Computed values

Task: estimate the r2SCAN result for Mg2AlSi (P21/m).
Answer: Al-site Vzz -1.32 ×10²¹ V/m², EFG asymmetry parameter η at the Al site 0.73, magnitude of CQ(Al) 4.68 MHz, frequency of the uppermost Al NQR line 1.29 MHz, Si-site Vzz -1.17 ×10²¹ V/m² and EFG asymmetry parameter η at the Si site 0.89

Q: What does r2SCAN give for SnV4O12 (C2, monoclinic)?
A: The second-order elastic constant C44 is 16.8 GPa, the second-order elastic constant C55 is 20.2 GPa, the second-order elastic constant C66 is 38.0 GPa, the second-order elastic constant C15 is -7.6 GPa, the second-order elastic constant C25 is 0.3 GPa and the second-order elastic constant C35 is -3.1 GPa.

Q: What does r2SCAN+rVV10 give for AgScCl4 (C2/m, monoclinic)?
A: The effective mass of electrons in the layer plane is 1.3 m0, the electron effective mass for density of states calculations is 6.4 m0, the effective density of states at the conduction band edge at 300 K is 4.1e+20 cm⁻³, the CB1–CB2 separation is 0.70 eV, the hole mass is 1.9 m0 and the in-plane mh* is 1.5 m0.

Q: What does r2SCAN give for SrSc2O4 (strontium scandate) (Cmcm, orthorhombic)?
A: The phonon free energy Fph(50 K) is 62 meV/atom, the phonon free energy Fph(100 K) is 60 meV/atom, the phonon free energy Fph(200 K) is 53 meV/atom, the phonon free energy Fph(298 K) is 37 meV/atom, the phonon free energy Fph(600 K) is -48 meV/atom and the phonon free energy Fph(1000 K) is -218 meV/atom.

Task: estimate the r2SCAN result for Ta2O5 (tantalum pentoxide) (C2/m, monoclinic).
Answer: convex hull distance ΔE_hull 152 meV/atom, cohesive energy (E_coh) 7.24 eV atom⁻¹, mass per unit volume 5.98 g/cm^3 and DFT+SOC formation energy -2.934 eV atom⁻¹
Measurements on Ta2O5 (orthorhombic) find a density of 8 g/cm³. Measurements on Ta2O5 (phase not stated) find a formation enthalpy of -3.029 eV/atom (298 K). Measurements on Ta2O5 (rhombic) find a cohesive energy of 7.1745 eV per atom (0 K).

Task: estimate the revPBE result for KSb (P2_1/c, monoclinic).
Answer: unit-cell parameter a 7.429 Å, lattice parameter b 7.217 Å, unit cell dimension c 13.807 Å and angle β between lattice vectors a and c 114.61 °
In experiments on it, a = 7.156, b = 6.917, c = 13.355 Å (diffraction, on the paper's own axes).

Q: What does PBEsol give for Ni3Cu (P4/mmm, tetragonal)?
A: The ΔHf is 0.02 eV atom⁻¹.

Task: estimate the r2SCAN result for Nb3V2Ge3 (P6_3/mcm, hexagonal).
Answer: avg. Bader vol. (Nb) 15.9 Å^3, avg. Bader vol. (V) 10.8 Å^3 and avg. Bader vol. (Ge) 18.1 Å^3